Computed values

Compound; Space group; measured; Theory; Result
scandium zirconium iron antimonide Sc3Zr3FeSb2; No. 189; -; r2SCAN; "magnetisation 0.078 T; spin polarisation at Fermi level 8 %"
perovskite GdMnO3; -; -; r²SCAN+U; magnetisation 0.60 T
lithium manganese tin oxide Li4Mn3Sn5O16; No. 8; -; r²SCAN+U; magnetisation 0.18 T
calcium bismuth oxide Ca6BiO8; No. 225; -; r2SCAN; "magnetisation 0.020 T; spin polarisation at Fermi level 32 %"
EuBiVO5; P-1; -; r2SCAN; "magnetisation 0.66 T; spin polarisation at Fermi level 100 %"
rubidium calcium plutonium oxide Rb4CaPu3O12; No. 229; -; r2SCAN; magnetisation 0.22 T
mercury nickel oxide HgNiO; No. 65; -; r2SCAN; "magnetisation 0.33 T; spin polarisation at Fermi level -28 %"
Y4InGa; P21/m; -; r2SCAN; "magnetisation 0.13 T; spin polarisation at Fermi level 44 %"
cerium gold oxide CeAuO; No. 129; -; r2SCAN; "magnetisation 0.18 T; spin polarisation at Fermi level 83 %"
Co-Ni-Pd compound Co3Ni4Pd; No. 12; -; r2SCAN; "magnetisation 1.16 T; spin polarisation at Fermi level -69 %"
Ce4OS6; No. 186; -; r2SCAN; "magnetisation 0.096 T; spin polarisation at Fermi level 100 %"
La4CoCu2; C2/m; -; r2SCAN; "magnetisation 0.014 T; spin polarisation at Fermi level 22 %"
CoAuTe4; P2/m; -; r²SCAN+rVV10; "magnetisation 0.009 T; spin polarisation at Fermi level 44 %"
Y-Fe-Ru compound Y2FeRu3; No. 166; -; r2SCAN; "magnetisation 0.23 T; spin polarisation at Fermi level -35 %"
Y2MgFe; P4/mmm; -; r2SCAN; magnetisation 0.22 T
CaMn2SbO4; C2/c; -; r²SCAN+U; "magnetisation 0.005 T; spin polarisation at Fermi level -3 %"
SrCa7Mn7TiO23; No. 1; -; r²SCAN+U; "magnetisation 0.63 T; spin polarisation at Fermi level 100 %"
Ni-Pt compound NiPt; No. 59; Ni0.5Pt0.5 (alloy, Fm-3m): saturation moment per atom = 0.22 μB (average moment per atom); r2SCAN; "magnetisation 0.56 T; spin polarisation at Fermi level -74 %"
manganese ruthenium arsenide MnRuAs2; No. 31; -; r2SCAN; "magnetisation 0.59 T; spin polarisation at Fermi level 68 %"
cerium cobalt zirconium sulfide Ce2CoZrS5; No. 36; -; r2SCAN; "magnetisation 0.004 T; spin polarisation at Fermi level 4 %"
thallium uranium neptunium sulfide Tl2UNpS6; No. 14; -; r²SCAN+rVV10; magnetisation 0.13 T
Fe-Ni-Zn compound FeNi5Zn4; No. 123; -; r2SCAN; "magnetisation 0.41 T; spin polarisation at Fermi level -15 %"
tantalum vanadium gallium carbide TaV3Ga2C2; No. 156; -; r2SCAN; "magnetisation 0.031 T; spin polarisation at Fermi level -1 %"
AmReH9; P63/mmc; -; r2SCAN; magnetisation 0.87 T